Computed values

With r2SCAN, we obtain for Ir2ZrIn (I4/mmm) a magnitude of the In quadrupole coupling constant of 24.9 MHz and a highest NQR transition frequency for In of 4.15 MHz.
With r2SCAN, we obtain for the (130) surface of Y3Si5 (Fdd2) (ending in Si over Y6Si8) a Si surface-atom displacement along the outward normal, referenced to the slab center of -0.06 angstrom.
With r2SCAN, we obtain for Rh<sub>6</sub>B<sub>2</sub>P (C2/m, no. 12) a Rh 4d orbital occupancy per atom of 8.2, an occupied Rh 4d band center relative to the Fermi level of -2.83 eV, a B 2p orbital occupancy per atom of 2.3, an occupied B 2p band center relative to the Fermi level of -4.41 eV, a P 3p orbital occupancy per atom of 3.2 and an occupied P 3p band center relative to the Fermi level of -5.99 eV.
Calculations on a fluorine self-interstitial (F<sub>i</sub>) in Y(CN<sub>2</sub>)F (P2<sub>1</sub>/m, no. 11) with r²SCAN with HSE06 band edges (remark: further charges may be stable) yield a number of unpaired electrons (q = 0) of 1 and a number of unpaired electrons (q = -1) of 0.00.
Experiment gives unstrained Ag2SiO3 (P212121) a volume of 13.35 Å³/atom (diffraction). With PBEsol, we obtain for Ag2SiO3 (P212121) (-1.6% uniaxial strain along [010]) a cell volume per atom of 13.1 Å^3/atom.
Calculations on Mg<sub>2</sub>Ag<sub>5</sub>Zn<sub>5</sub> (C2/m, no. 12) with r2SCAN yield a mean Bader basin volume V<sub>Bader</sub> of Mg of 5.9 Å³, a mean Bader basin volume V<sub>Bader</sub> of Ag of 20.9 Å³ and a mean Bader basin volume V<sub>Bader</sub> of Zn of 15.3 Å³.
With evGW0@PBEsol, we obtain for RbAuS (Cmcm, no. 63) a calculated smallest direct gap of 3.490 eV.
With HSE06 with spin–orbit coupling, we obtain for free carriers (electrons) in LaAsS (Pnma, no. 62) a (S²σ/τ)_max at T = 600 K subject to abs(S) ≥ 100 μV/K of 17 ×10¹⁰ W/(m K² s) and a (S²σ/τ)_max at T = 900 K subject to abs(S) ≥ 100 μV/K of 32 ×10¹⁰ W/(m K² s).
With r2SCAN, we obtain for SrLa2Mn6Ge6 (I4/mmm) a magnetic moment per atom of 0.00 μ_B/atom.
Calculations on MoRh<sub>2</sub>Pd (Pmmn, no. 59) with r2SCAN yield a V<sub>zz</sub>(Pd) of 3.12 ×10²¹ V/m², a Pd quadrupolar asymmetry parameter η<sub>Q</sub> of 0.65, a magnitude of the Pd quadrupole coupling constant of 49.8 MHz and a highest NQR transition frequency for Pd of 13.9 MHz.
Calculations on BaPtRuO<sub>6</sub> (P312, no. 149) (600 K) with r2SCAN yield a median velocity of phonons carrying heat along the best-conducting direction of 2.0 km/s and a median τ of heat-carrying phonons along the κ<sub>max</sub> direction of 3.0 ps.
Calculations on a (212) slab of CaNiIn<sub>3</sub> (Pnma, no. 62) (NSP calculation) with r2SCAN yield a work function of 3.79 eV.
Calculations on CePuBr6 (C2/m) with r²SCAN+rVV10 yield a shortest Pu–Br bond length of 2.87 angstrom and a shortest Ce–Br bond length of 2.90 angstrom.
With HSE06 with spin–orbit coupling, we obtain for hole carriers in Li<sub>5</sub>TaO<sub>5</sub> (C2/c, no. 15) a (S²σ/τ)_max at T = 300 K of 24 ×10¹⁰ W/(m K² s), a (S²σ/τ)_max at T = 600 K of 34 ×10¹⁰ W/(m K² s) and a (S²σ/τ)_max at T = 900 K of 37 ×10¹⁰ W/(m K² s).
Calculations on MgCu<sub>2</sub>In<sub>2</sub> (Pmmn, no. 59) with r2SCAN yield a wavelength at the reflectance minimum of 580 nm and a R<sub>min</sub> at the reflectivity dip of 59 %.
With r²SCAN+rVV10 with HSE06 band edges, we obtain for a nitrogen self-interstitial (N<sub>i</sub>) in thorium nitride bromide (P4/nmm, no. 129) (in the growth regime where the defect forms most readily) (remark: further charges may be stable) a ΔE<sub>f</sub>(q = +2) with the Fermi energy at the VBM of 1.84 eV, a ΔE<sub>f</sub>(q = +1) with the Fermi energy at the VBM of 2.79 eV and a ΔE<sub>f</sub>(q = 0) with the Fermi energy at the VBM of 4.20 eV.
With Boltzmann equation in r²SCAN+rVV10, we obtain for BeGeSb<sub>2</sub> (I-42d, no. 122) a wave-like tunneling fraction of the lattice thermal conductivity at 300 K from the Boltzmann transport equation with r2SCAN of 0.25 %, a lattice thermal conductivity anisotropy ratio κ<sub>max</sub>/κ<sub>min</sub> at 300 K (BTE, r2SCAN) of 1.06, a κ<sub>lat</sub> along the lowest-conductivity axis (T = 300 K, BTE, r²SCAN) of 35.83 W/m·K, a r2SCAN BTE mode-averaged phonon linewidth normalized by frequency at 300 K of 0.36 % and a Tr(κ<sub>L</sub>)/3 at 300 K from DFT (r2SCAN) and the Boltzmann transport equation of 37.37 W/m·K.
Calculations on CsRbSiSe<sub>2</sub>S (C2/m, no. 12) with r²SCAN+rVV10 yield an energy above the hull (EAH) of 0.0 meV atom⁻¹, a crystal binding energy relative to isolated atoms of 3.71 eV atom⁻¹ and a theoretical density of 3.62 g cm⁻³.
With AM05, we obtain for Zr4MnFeZn2 (P4/mmm) (1 + 1 superlattice) a DOS near E<sub>F</sub> (about ±0.4 eV) of 0.776 states/eV per atom.
With r²SCAN and r²SCAN+rVV10, we obtain for MgZnTe<sub>2</sub> (Pmn2<sub>1</sub>, no. 31) (remark: signs depend on the cell's orientation) an electronic contribution to the Pockels coefficient r<sub>33</sub> of 2.98 pm/V, an electronic contribution to the Pockels coefficient r<sub>13</sub> of -1.44 pm/V, an electronic contribution to the Pockels coefficient r<sub>51</sub> of -1.41 pm/V, an electronic contribution to the Pockels coefficient r<sub>23</sub> of -1.19 pm/V and an electronic contribution to the Pockels coefficient r<sub>42</sub> of -1.14 pm/V.
Calculations on NaTlUF<sub>6</sub> (P-31c, no. 163) with r²SCAN+U yield a V<sub>zz</sub>(Na) of 0.126 ×10²¹ V/m², a Na quadrupolar asymmetry parameter η<sub>Q</sub> of 0.00, a magnitude of the Na quadrupole coupling constant of 0.317 MHz, a highest NQR transition frequency for Na of 0.158 MHz, a V<sub>zz</sub>(Tl) of -0.55 ×10²¹ V/m² and a Tl quadrupolar asymmetry parameter η<sub>Q</sub> of 0.00.
Calculations on interstitial H in Bi10Mo3O24 (C2) with DD-RSH-CAM yield a (1+/0) defect level above the top of the valence band of 3.27 eV, a (1+/0) defect level below the bottom of the conduction band of 1.31 eV, a (0/1-) defect level above the top of the valence band of 4.18 eV and a (0/1-) defect level below the bottom of the conduction band of 0.40 eV.
With PBEsol, we obtain for the (100) surface of ScNbPt2Sn2 (Pmn21) (6.6 Å film) a mean nearest-neighbour distance of 2.647 angstrom, a distance between the top and bottom atomic planes of the slab of 4.948 angstrom and a separation of the closest pair of atoms of 2.576 angstrom.
With r²SCAN with spin–orbit coupling, we obtain for hole carriers in InMo<sub>3</sub>Se<sub>3</sub> (P6<sub>3</sub>/m, no. 176) (remark: The undoped crystal's own electrons and holes change the coefficient by 10 μV/K or more up to 10²⁰ per cm³ at 300 K, up to 10²⁰ at 600 K and up to 10²⁰ at 900 K, and the second set's often at heavier doping and lower temperature too. Those values, of which some even have their sign reversed, hang on the overlap, and on giving electrons and holes the same relaxation time. r2SCAN can close a real gap. HSE06 gives these bands no gap) a Seebeck coefficient at 600 K and a carrier concentration of 1e+21 cm⁻³ of -18 uV/K.
Calculations on Cu<sub>2</sub>NiTaO<sub>6</sub> (P1, no. 1) with r²SCAN+U yield a mean Bader basin volume V<sub>Bader</sub> of Cu of 8.4 Å³, a mean Bader basin volume V<sub>Bader</sub> of Ni of 8.9 Å³, a mean Bader basin volume V<sub>Bader</sub> of Ta of 9.1 Å³ and a mean Bader basin volume V<sub>Bader</sub> of O of 11.6 Å³.
With r²SCAN+U, we obtain for Cs2MnSn3O8 (R3m) an in-plane electron effective mass m*<sub>ab</sub> of 0.34 m0 and an electron m* (∥ c) of 0.56 m0.
Calculations on the rhombohedral LiPb(10-11)/tetragonal MgF<sub>2</sub>(100) interface with r²SCAN+rVV10 yield a minimum distance across the interface d<sub>min</sub> of 1.86 angstrom and a dipole potential step across the interface of -0.53 eV.
Calculations on K<sub>2</sub>Na<sub>3</sub>OsO<sub>6</sub> (C2/m, no. 12) with r2SCAN yield an electron effective mass m<sub>n</sub>* (density of states) of 9.7 m0, an effective density of states in the conduction band at 300 K of 7.5e+20 per cm³, a splitting between the lowest CB and the next like-spin CB of 0.00 eV, an effective mass (holes) of 20 m0, a m<sub>h</sub>* (DOS) of 16 m0 and a N<sub>v</sub> at 300 K of 1.6e+21 per cm³.
Calculations on a (121) slab of TiTa<sub>2</sub>O<sub>4</sub>N<sub>2</sub> (P-1, no. 2) with r2SCAN yield a γ<sub>surf</sub> of 1.31 J/m^2.
Calculations on Sr<sub>7</sub>Ca<sub>2</sub> (P-62m, no. 189) with r2SCAN yield a number of interstitial electrons per formula unit of 0.18.
Calculations on a random alloy of Ti2In0.75Ga0.25N (P63/mmc) with r2SCAN yield a cell volume per atom of 13.9 Å^3/atom.
Calculations on perovskite bismuth indate (Pna2<sub>1</sub>, no. 33) (uniaxially strained by -1.6% along [010]) with PBEsol yield a directionally averaged hole effective mass (harmonic mean) of 2.203 m0, an energy difference ΔE with respect to the unstrained lattice of 1.509 meV atom⁻¹ and a uniaxial stress (tension positive) of -1.990 GPa.